According to r²SCAN, Cd1 F6 K2 Pb1 (#14) has a calculated lowest direct bandgap of 4.92 eV and a calculated E<sub>g</sub>^SOC of 4.10 eV. According to PET-OMat-S (machine-learned potential), Fe4 Nb1 (#139) has a ΔE<sub>f</sub> of 0.00 eV/atom. According to WC, a (0001) slab of D019 La<sub>3</sub>Al (film thickness 8.1 Å) (remark: doubtful: it includes the strain energy of another functional's geometry) has a γ<sub>surf</sub> of 1.02 J/m^2. According to r²SCAN, Lu3 Pd5 (#63) has a resistivity × MFP, worst axis of 30.5 ×10⁻¹⁶ Ω m². According to r2SCAN + spin-orbit coupling, F3 Ir1 (#167) (remark: The undoped crystal's own electrons and holes change the coefficient by 10 μV/K or more up to 10¹⁸ per cm³ at 900 K, and the second set's often at heavier doping and lower temperature too. Those values hang on the gap, and on giving electrons and holes the same relaxation time. r2SCAN usually makes a gap too narrow. HSE06 gives these bands a gap of 3.11 eV) has a relaxation-time-normalized electrical conductivity of the undoped crystal at 900 K of 0.0011 ×10¹⁸ per Ω m s. At the r2SCAN shifted to the HSE06 gap level, Ce1 N2 Zn1 (#166) shows a refractive index at 589 nm (E ⊥ c) of 2.82 and a n<sub>c</sub>(589 nm) of 2.85. At the HSE level, Au1 Pb1 Sb1 (#216) shows a bulk modulus K of 67 GPa. According to r2SCAN+rVV10, Se2 Ta3 Te4 (#12) has a 400–700 nm absorption cross section per volume of a sphere in water in the small-particle limit of 15 μm²/μm³ and a 700–1350 nm absorption cross section per volume of a sphere in water in the small-particle limit of 7.4 μm²/μm³. According to strained cells' levels (r2SCAN, without spin-orbit coupling), Cs1 Lu1 Te3 Zn1 (#63) has a conduction-band deformation potential of 1.9 eV. At the r2SCAN + spin-orbit coupling level, electrons as charge carriers in ordered Hg<sub>0.5</sub>Cd<sub>0.5</sub>Se (#8) (remark: The undoped crystal's own electrons and holes change the coefficient by 10 μV/K or more up to 10¹⁸ per cm³ at 600 K and up to 10¹⁹ at 900 K, and the second set's often at heavier doping and lower temperature too. Those values hang on the gap, and on giving electrons and holes the same relaxation time. r2SCAN usually makes a gap too narrow. HSE06 gives these bands a gap of 0.54 eV) shows a S (900 K, doping 1e+18 cm⁻³) of -90 uV/K and a S (900 K, doping 1e+19 cm⁻³) of -103 uV/K. According to r²SCAN, LaTaO4 (P2/c) has a bulk modulus K of 146 GPa. At the r²SCAN level, Pt2 Rh5 W1 (#139) shows an optical dielectric constant (real part, 633 nm) of -20 and an imaginary dielectric function ε<sub>2</sub>(633 nm) of 40. At the HSE level, CaFeF5 (C2/c) shows a calculated lowest direct bandgap of 4.98 eV. According to r2SCAN + spin-orbit coupling, I6 K1 Rb2 V1 (#148) has a m<sub>orb</sub>(V) for M ∥ c of 0.050 Bohr magnetons and a V orbital moment for magnetization along the a axis of -0.025 Bohr magnetons. At the r2SCAN with hybrid band edges level, amorphous Y<sub>0.7</sub>Ta<sub>0.3</sub>O<sub>1.8</sub> on top of 4H-SiC (remark: a learned potential made the glass; this method failed a lab check: barrier for electrons) shows a CBO (Y<sub>0.7</sub>Ta<sub>0.3</sub>O<sub>1.8</sub> − 4H-SiC) of 0.283 eV. According to HSE, cubic BaF2 (Fm-3m) has a calculated lowest direct bandgap of 8.87 eV and a calculated E<sub>g</sub>^SOC of 8.74 eV. Experiment gives it a smallest direct gap of 11.0 eV (far-UV reflectance) and a band gap of 10.6 eV (probably a direct gap, at 298 K, by two-photon absorption). According to r²SCAN, LaCu4P3 (P4/nmm) has a median phonon energy weighted by contribution to the resistivity at 77 K of 13 meV. According to r²SCAN, Ge2 Nb3 Si1 Ti3 (#189) has an unscreened Drude ħω_p of 2.08 eV, a smallest eigenvalue of the unscreened plasma frequency tensor of 1.73 eV, a ħω of the lowest plasmon of 19.20 eV, a LSPR quality factor −ε′/ε″ (λ = 633 nm) of 0.17, a solar absorptivity of the opaque material of 43 % and a visible transmittance T<sub>vis</sub> at a film thickness of 10 nm of 21 %. According to r²SCAN, Cu4 Er3 Ge4 (#71) has an imaginary part of the interband dielectric function at 3 eV of 17 and an imaginary part of the interband dielectric function at 5 eV of 9.4. At the r2SCAN+rVV10 shifted to the HSE06 gap level, Ge1 Hg4 S6 (#9) shows a long-wavelength index of refraction of 2.77, a clamped-ion dielectric permittivity ε(∞) of 7.67, an index of refraction at 589 nm of 2.90, a Δn (long-wavelength limit) of 0.050, a Δn at 589 nm of 0.112 and a direct absorption edge (α = 1 μm⁻¹) of 1.19 eV. At the r²SCAN level, Ba1 Ga1 Ni2 (#194) shows an unscreened Drude ħω_p of 3.83 eV, a smallest eigenvalue of the unscreened plasma frequency tensor of 1.63 eV, a ħω of the lowest plasmon of 10.14 eV, a LSPR quality factor −ε′/ε″ (λ = 633 nm) of 0.11, a solar absorptivity of the opaque material of 44 % and a visible transmittance T<sub>vis</sub> at a film thickness of 10 nm of 35 %. According to r²SCAN, Sr2GaSbS5 (Cmc21) has a Tr(ε<sub>∞</sub>)/3 of 6.36. According to r²SCAN, Sc3HfRh4 (R-3m) has a principal component of the electric field gradient at the hafnium site of -0.42 ×10²¹ V/m², a Hf-site field-gradient asymmetry parameter of 0.00, an abs(C<sub>Q</sub>) for Hf of 34.3 MHz and a frequency of the uppermost Hf NQR line of 7.34 MHz. At the r2SCAN+U+rVV10 level, Cl1 I1 Ni1 (#12) shows a distance to the convex hull of 28 meV atom⁻¹, a density ρ of 4.88 g/cc and a ΔH<sub>f</sub> (incl. SOC) of -0.625 eV/atom.